First-principles data

- LiC2HO2 (P-1), +3% uniaxial strain along [100]: PBEsol energy relative to the unstrained cell 0.908 meV/atom, uniaxial stress, positive in tension 1.008 GPa
- SrY6OsBr12 (R-3): r2SCAN+rVV10 net magnetic moment 0.1 μB/atom
- BaP$_4$Te$_2$ (Pnma, no. 62), S$_\text{P}$, crystallographic site 4c, frac. coords. [0.1, 0.25, 0.67]: r2SCAN+rVV10 with HSE06 band edges (remark: further charges may be stable) zero phonon line (hole capture at charge -1) 0.86 eV, relaxation energy (hole capture at charge -1) 0.31 eV, mean phonon energy (hole capture at charge -1) 17 meV, lower bound on the Huang Rhys factor (hole capture at charge -1) 18.2, classical barrier to nonradiative capture (hole capture at charge -1) 0.23 eV, emission peak if radiative (hole capture at charge -1) 0.54 eV
- Fe$_4$Al$_3$Ge (P4/mmm, no. 123): PET-OMat-S (machine-learned potential) volume 12 Å³/atom
- CaBi$_2$B$_4$O$_{10}$ (P$\bar{1}$, no. 2): r2SCAN elastic constant (C24) -0.9 GPa, elastic constant (C25) 4.2 GPa, elastic constant (C26) -5.6 GPa, elastic constant (C34) 18.3 GPa, elastic constant (C35) 9.4 GPa, elastic constant (C36) -0.2 GPa
- antiperovskite Y$_3$AlC: r2SCAN + SOC (remark: The undoped crystal's own electrons and holes change the coefficient by 10 μV/K or more up to 10²⁰ per cm³ at 300 K, up to 10²¹ at 600 K and up to 10²¹ at 900 K, and the second set's often at heavier doping and lower temperature too. Those values, of which some even have their sign reversed, hang on the overlap, and on giving electrons and holes the same relaxation time. r2SCAN can close a real gap. HSE06 gives these bands no gap) undoped Seebeck coefficient (300 K) -34 μV/K, undoped Seebeck coefficient (600 K) -27 μV/K, undoped Seebeck coefficient (900 K) -22 μV/K
- LaPt (P6$_3$/mmc, no. 194): HSE06 density of states within about 0.2 eV of the Fermi level 0.471 states/eV per atom, mean Fermi velocity 6.251 10⁵ m/s
- Mg2PdSn (P4/mmm): r2SCAN mean Bader charge (Mg) 1.56 e, mean Bader charge (Pd) -2.01 e, mean Bader charge (Sn) -1.11 e
- LaGaSe2 (Cm), at 300 K: r2SCAN+rVV10 lattice thermal conductivity within one 100 nm grain (a) 1.6 W/(m K), lattice thermal conductivity within one 100 nm grain (b) 1.8 W/(m K), lattice thermal conductivity within one 100 nm grain (c) 1.6 W/(m K)
- UCo3B2 (P6/mmm): r2SCAN elastic constant (C11) 430 GPa, elastic constant (C12) 124 GPa, elastic constant (C13) 170 GPa, elastic constant (C33) 379 GPa, elastic constant (C44) 136 GPa
- ordered AlSb$_{0.5}$P$_{0.5}$(110) surface (P$\bar{4}$m2, no. 115): r2SCAN+rVV10 surface energy 1.0 J/m2
- C40 TaGe2 (P6422): r2SCAN elastic constant (C11) 295 GPa, elastic constant (C12) 78.2 GPa, elastic constant (C13) 81.0 GPa, elastic constant (C33) 417 GPa, elastic constant (C44) 111 GPa
- CsCaBi (P4/nmm, no. 129): r2SCAN + SOC r2SCAN gap with the coupling 1.27 eV
- CsBe$_2$MoF$_8$ (R$\bar{3}$, no. 148): r2SCAN+U net magnetic moment 0.2 μB/atom
- Ba$_2$Mg$_{16}$Zn (R3m, no. 160): r2SCAN mean Bader charge (Ba) 1.06 e, mean Bader charge (Mg) 0.03 e, mean Bader charge (Zn) -1.57 e
- Y$_3$RhPd$_2$In$_2$Sn (Amm2, no. 38): r2SCAN states at the Fermi level per eV per atom of its element (Y 4d) 0.91, states at the Fermi level per eV per atom of its element (Rh 4d) 0.64, states at the Fermi level per eV per atom of its element (Pd 4d) 0.14, states at the Fermi level per eV per atom of its element (In 5s) 0.020, states at the Fermi level per eV per atom of its element (In 5p) 0.79, states at the Fermi level per eV per atom of its element (Sn 5s) 0.023
- IGZO (P2/m, no. 10), (Sn$_\text{Ga}$ + V$_\text{Ga}$) complex, modeled as an ordered alloy: PBE0 (remark: the host may rearrange around Sn_Ga–v_Ga(+1); the host may rearrange around v_Ga(0); v_Ga can rearrange into a lower defect) binding energy (positive if they attract) (Sn_Ga(+1) + v_Ga(0) → Sn_Ga–v_Ga(+1)) 0.38 eV
- K2LiAlH6 (R-3m), H vacancy, site 18h at 0.14 0.86 0.46: r2SCAN with HSE06 band edges transition level above valence band (+1/0) 2.48 eV, transition level below conduction band (+1/0) 1.21 eV
- monoclinic AlInGa3P5 (aluminum indium gallium phosphide) (Cm): HSE06 density 3.926 g/cm³, mean distance to the nearest neighbour 2.378 Å, lattice constant a 6.793 Å, lattice constant b 19.66 Å, lattice constant c 6.794 Å, β of the conventional cell 109.4 °
- strontium selenate (P2$_1$/c, no. 14): HSE06 calculated band gap 6.0 eV
- AuSn$_2$ (R$\bar{3}$m, no. 166), shear strain of +2.25% between the [11$\bar{2}$0] and [0001] directions: r2SCAN (remark: without LO-TO splitting) highest zone-center phonon frequency 108 cm-1
- C$_{13}$H$_{18}$F$_3$NO$_4$ (P2$_1$, no. 4): r2SCAN+rVV10 field gradient Vzz (N) -8.26 ×10²¹ V/m², field gradient's asymmetry (N) 0.02, quadrupole coupling size (N) 4.08 MHz, highest NQR line (N) 3.09 MHz
- La$_3$Zn$_2$ (P4/mmm, no. 123): r2SCAN resistivity times mean free path along worst axis 66.8 ×10⁻¹⁶ Ω m²
- ScWO$_4$(010) surface (Cmmm, no. 65), O termination above ScWO$_2$: r2SCAN+U surface energy 0.9 J/m2
- RbNa$_2$SbO$_4$ (I$\bar{4}$2m, no. 121), +3% (001) biaxial strain, out-of-plane dimension fixed: r2SCAN+D3(BJ) lowest optical phonon at the zone centre (negative if imaginary) 97.81 cm⁻¹, mean electronic relative permittivity 2.680, long-wavelength refractive index (mean over directions) 1.637, birefringence (extraordinary less ordinary index) 0.015
- Ba$_2$Zn$_3$In (Fmmm, no. 69): r2SCAN resistivity times mean free path along worst axis 25.4 ×10⁻¹⁶ Ω m²
- Ba$_3$Hf$_2$O$_7$ (I4/mmm, no. 139): r2SCAN hole mass (in the ab plane) 4.8 m_e, hole mass (along c) 1.5 m_e
- Mg$_2$Pd$_{21}$P$_6$ (Fm$\bar{3}$m, no. 225): r2SCAN shear modulus 44.0 GPa, Young's modulus 122 GPa, Poisson ratio 0.38, density 9.48 g/cm³, hydrostatic bulk modulus 168 GPa, universal anisotropy index 0.03
- Mg2CdO3 (P-3m1), electrons: r2SCAN + SOC Seebeck coefficient at 900 K (doping 1e+18 per cm³) -496 μV/K, Seebeck coefficient at 900 K (doping 1e+19 per cm³) -300 μV/K, Seebeck coefficient at 900 K (doping 1e+20 per cm³) -128 μV/K
- ZnSiSb$_2$ (I$\bar{4}$2d, no. 122), V$_\text{Zn}$, Δμ at the growth limit of lowest defect ΔH$_f$: r2SCAN+rVV10 with HSE06 band edges formation energy with Fermi level at valence band top (charge 0) 1.77 eV, formation energy with Fermi level at valence band top (charge -1) 1.79 eV, formation energy with Fermi level at valence band top (charge -2) 1.84 eV
- orthorhombic CaSnN2 (Pna21): HSE06 calculated band gap 2.5 eV; vs measured: CaSnN2 (R-3m): band gap 2.3 eV (UV-vis diffuse reflectance)
- Au5Sb (Cmmm): r2SCAN nearest neighbours (Au–Au) 2.89 Å, nearest neighbours (Au–Sb) 2.98 Å